Calculated properties

Formula	Space group	Case	Method	Remark	Result	measured
alpha-Li2O	-	-3% biaxial strain in the (001) plane, other dimensions held	GW (G0W0@PBEsol)	-	calculated direct band gap 8.428 eV	-
NbS2Br2	C2/m	-	G0W0@r²SCAN (with r²SCAN's spin-orbit coupling added)	-	calculated smallest direct gap from G0W0 with spin-orbit coupling 2.68 eV; calculated difference between the direct and fundamental band gaps (G0W0+SOC) 0.03 eV	-
HfTaC2	P4/mmm	-	DFT-PBE	doubtful	mixing energy relative to TaC and HfC in the Fm-3m structure -21.54 meV/atom	-
cubic BAs	F-43m	at 12 GPa	mBJ	-	calculated E_g 1.66 eV	BAs (cubic (zinc blende), F-43m) at ambient pressure: band gap = 1.82 eV (single crystal, 300 K, UV-visible absorption)
AgRh(CO3)2	P63/m	-	DFT-HSE06	-	calculated E_g 3.46 eV	-
Ga3AlSb4	P-43m	-	PET-MAD-S 1.6 (machine-learned potential)	-	mean atomic volume 29.1 Å^3/atom	-
PTeO3F3	Cc	-	DFT-r2SCAN	-	theoretical density 3.51 g/cc; formation energy with respect to competing phases 2 meV/atom; E_coh 4.24 eV per atom	-
LuBi2ReO8	Cm	-	DFT-r2SCAN	-	theoretical density 6.48 g/cc; E_coh 5.20 eV per atom	-
gamma-GaSe	R3m	sheet, 1 layer	DFT (LDA)	-	cleavage energy 0.15 J/m2	-
LaOsPO	P4/nmm	-	PET-MAD, Reuss's bound at 300 K (on a structure that the potential relaxed and DFT didn't)	-	Reuss-averaged bulk modulus B_R at 300 K (ML potential) 109 GPa	-
wurtzite LiBr	P63mc	-	DFT-r2SCAN	-	mean atomic volume 25.0 Å^3/atom	LiBr (Fm-3m): volume = 20.81 Å³/atom (diffraction)
calcite CaCO3	R-3c	-	SevenNet-l3i5 (machine-learned potential)	-	mean atomic volume 12.7 Å^3/atom	volume = 12.24 Å³/atom (diffraction)
LaNi2In	Pmma	-	DFT-r2SCAN	-	theoretical density 7.97 g/cc; E_coh 4.33 eV per atom; density of states at the Fermi level 0.52 per eV per atom	-
2H-SnS2	P-3m1	+0.5% biaxial strain in the (0001) plane	PET-OMat-S+D3(BJ) (machine-learned potential)	-	lowest optical phonon frequency at Γ (imaginary shown as negative) 198.2 1/cm	-
CaLu2O4	Fd-3m	-	r²SCANh	-	mean atomic volume 14.9 Å^3/atom	CaLu2O4 (Pnma): volume = 13.29 Å³/atom (diffraction)
Al/Ge co-doped 4H-SiC (N_Al = 10^20.2 cm⁻³, N_Ge = 10^19.8 cm⁻³, T_growth = 2075 °C, anion share = 0.9)	-	-	VASP (PBEsol with hybrid band edges)	-	log10 p (cm^-3) 17.84; E_A − E_V 0.354 eV; log10 of the number of compensating elementary charges per cm³ 18.06; thermodynamic supersaturation 0.00736 eV	-
Cs3CoF6	Fm-3m	-	r²SCAN+U	-	maximum on-site magnetic moment 3.16 μ_B; saturation magnetization 0.00 T; ferromagnetic stabilization energy relative to the lowest competing magnetic order -1 meV per magnetic atom	-
AlP	F-43m	on the lattice of AlAs	DFT-PBEsol	-	isotropic shear modulus μ (Hill approximation) 43.79 GPa; isotropic Young's modulus in the Voigt–Reuss–Hill (VRH) scheme 102.9 GPa; elastic stiffness coefficient c11 95.86 GPa; elastic stiffness coefficient c12 31.16 GPa; elastic stiffness coefficient c44 53.64 GPa	-
AlB2N2P	P3m1	-	PET-OMat-S (machine-learned potential)	without LO-TO splitting	highest phonon wavenumber at q = 0 (without LO–TO splitting) 1040 1/cm	-
hexagonal close-packed Ti	-	-	DFT-r2SCAN	-	mean atomic volume 17.3 Å^3/atom	volume = 17.66 Å³/atom (diffraction)
fluorite-type PtSn2	Fm-3m	-	DFT-r2SCAN	-	heat of formation -0.44 eV per atom	-
Li2MnHfF8	I-4	-	r²SCAN+U	-	theoretical density 5.12 g/cc; formation energy with respect to competing phases -8 meV/atom	-
BiTaO4	P2/c	-	DFT-r2SCAN	-	shear modulus 58 GPa; elastic modulus 151 GPa	-
B2NAs	P-4m2	-2% biaxial strain in the (001) plane	optB86b-vdW	-	mean atomic volume 9.3 Å^3/atom	-